When CaLu2Ag2S5 (Cm, #8) is calculated with hybrid DFT (HSE06), the calculated energy band gap is 2.67 eV. We ran DFT (r2SCAN) on MgNbO3 (R32, #155) and found that its cell volume per atom is 10.9 Å³ per atom. When antiperovskite Sc3InN(100) surface is calculated with DFT-PBE, the surface formation energy is 1.36 J/m^2. We ran DFT-PBEsol on 2H-GaP (+0.5% uniaxial strain along [11-20]) (remark: doubtful) and found that its static dielectric constant ε0 is 12.3. Measurements on unstrained GaP (F-43m) find a static permittivity of 10.75. When Chevrel-phase AgMo6Se8 is calculated with DFT (r2SCAN), the cell volume per atom is 21.0 Å³ per atom. We ran DFT (LDA) on an ultrathin sheet of MoSe2 (two layers, turned 180°, Se over a hollow) and found that its binding energy per unit area between the two layers is 0.169 J/m^2. When NiO (R-3m) (+1.8% shear strain between [1-100] and [0001]) is calculated with DFT-PBEsol (remark: doubtful: the k-points may have missed a band edge, or a crossing of bands), the calculated energy band gap is 0.69 eV. In the lab, unstrained NiO (R-3m) shows a band gap of 3.5 eV (4 K, optical reflectivity). We ran PET-OMAD-S (machine-learned potential) on BeHgS2 (P-4m2, #115) and found that its compression modulus is 74 GPa. We ran r²SCAN+rVV10 on MgZr2N2Cl4 (P-3m1) and found that its mass density is 3.68 g/cm³, its E_compound − E_competing phases is 1 meV atom⁻¹ and its cohesion energy is 5.38 eV/atom. We ran DFT (r2SCAN) on Rb3NaPd2H4 (P21/m) and found that its mass density is 3.81 g/cm³, its E_compound − E_competing phases is 39 meV atom⁻¹ and its cohesion energy is 2.35 eV/atom. We ran DFT-PBEsol on zinc-blende GaAs (F-43m) and found that its cell volume per atom is 23.0 Å³ per atom. Experimentally, GaAs (F-43m) has a volume of 22.59 Å³/atom (diffraction). We ran DFT (r2SCAN) on Nb2AuZn3 (R-3m) and found that its formation energy per atom is -0.19 eV/atom. When ordered Rb0.5K0.5F (P4/mmm, #123) is calculated with PET-OMAD-S (machine-learned potential), the polycrystalline shear wave velocity is 2.202 km s⁻¹ and the elastic Debye temperature θD is 266.2 K. We ran DFT (r2SCAN) on Sr2H3I (P-3m1, #164) and found that its high-frequency dielectric constant is 4.22. When NaIn2S3 (P-3m1) is calculated with r²SCAN+rVV10, the magnetic moment is 0.00 Bohr magnetons per atom. We ran PET-MAD-S 1.6 (machine-learned potential) on ZrWN (P3m1) (remark: without LO-TO splitting) and found that its highest-frequency Γ mode without LO–TO splitting is 519 cm^-1. We ran PET-OMat, quasi-harmonic to first order (on a structure that the potential relaxed and DFT didn't) on NdOs2B2 (Fddd, #70) and found that its average linear thermal expansion coefficient at room temperature (machine-learning potential) is 5.0 10⁻⁶/K, its average coefficient of linear thermal expansion between 300 and 1000 K from a machine-learned interatomic potential is 5.9 10⁻⁶/K, its lattice thermal expansion coefficient (1/a)(da/dT) at room temperature with an ML potential is 5.6 10⁻⁶/K, its linear thermal expansion coefficient along the b axis at room temperature from a machine-learned potential is 5.3 10⁻⁶/K and its coefficient of linear thermal expansion parallel to c at room temperature (machine learning force field) is 4.2 10⁻⁶/K. We ran r²SCAN+D4 with independent particles and HSE06's gap, where absorption reaches 1 per μm on GaGe2Br7 (P-1, #2) (gap: HSE06, wavelength: 589, thickness: 500) (remark: by direct transitions alone, 0.17 eV above the indirect gap) and found that its E(α = 1 μm⁻¹) is 3.92 eV. We ran DFT (r2SCAN) on NaTaO2(TeO3) (C2/m, #12) and found that its cell volume per atom is 15.5 Å³ per atom. When CoFeF6 (P4/mmm) is calculated with r²SCAN+U, the mass density is 3.39 g/cm³ and the E_compound − E_competing phases is 18 meV atom⁻¹. When CsKNaSb (R3m, #160) is calculated with BEEF-vdW, the mass density is 3.04 g/cm³. We ran DFT (r2SCAN) on Hf3Co2Ni2Si4 (Imm2) and found that its mass density is 9.70 g/cm³, its E_compound − E_competing phases is 5 meV atom⁻¹, its cohesion energy is 5.95 eV/atom and its total DOS at the Fermi energy is 0.36 per eV per atom. When CsLuO2 (I-42d, #122) is calculated with DFT (r2SCAN), the cell volume per atom is 22.7 Å³ per atom. When Bi2FeCrO6 (R3, #146) is calculated with r²SCAN+U, the largest atomic magnetic moment is 3.93 μB, the μ0M is 0.19 T and the energetic preference for ferromagnetism over the lowest-lying alternative ordering is -29.3 meV per magnetic atom. We ran DFT (r2SCAN) on Sr2YPaO6 (Fm-3m, #225) (remark: or more) and found that its electron effective mass in the lightest direction is 50 m0 and its effective electron mass mn* in the direction of largest mass is 50 m0. When Co2TiI7 (C2/m, #12) is calculated with r²SCAN+U+rVV10, the formation energy per atom is -0.53 eV/atom. When Na2Tl3Te3 (I-42m, #121) is calculated with DFT (r2SCAN), the cell volume per atom is 31.7 Å³ per atom. We ran DFT-PBE on InB3N4 (P-43m, #215) and found that its calculated Eg^dir is 3.396 eV. When La4O4SeS (C2/m, #12) is calculated with PET-OMAD-S (machine-learned potential), the cell volume per atom is 20.0 Å³ per atom. We ran DFT-PBE on Mn3O2S (C2221, #20) and found that its cell volume per atom is 14.6 Å³ per atom. When K4Cr3O6Cl7 (P-1, #2) is calculated with DFT (r2SCAN), the calculated minimum vertical gap between the valence and conduction bands is 1.89 eV. When alpha-Hf (-1% biaxial strain in the (0001) plane) is calculated with DFT-PBE, the cell volume per atom is 22.3 Å³ per atom. Experimentally, unstrained Hf (P63/mmc) has a volume of 22.35 Å³/atom (diffraction).